ordered Cs0.5Rb0.5BrCl2 (R-3m, #166), SL with (m, n) = (1, 1)
functional: MS2
remark: doubtful
direction-averaged hole mass m_h (harmonic mean): 2.835 m_e

tellurium pentoxide (P21, #4)
functional: r²SCAN+rVV10
average volume per atom: 14 Å3/atom
measured: volume 13.85 Å³/atom (diffraction)

AgHg2AlSe4 (I-42m)
functional: GW (G0W0 from r²SCAN)
renormalisation factor Z at the valence-band maximum: 0.73
renormalisation factor Z at the conduction-band minimum: 0.76

Na2CsCl3 (P-3m1, #164)
functional: HSE06
E_f: -1.9 eV per atom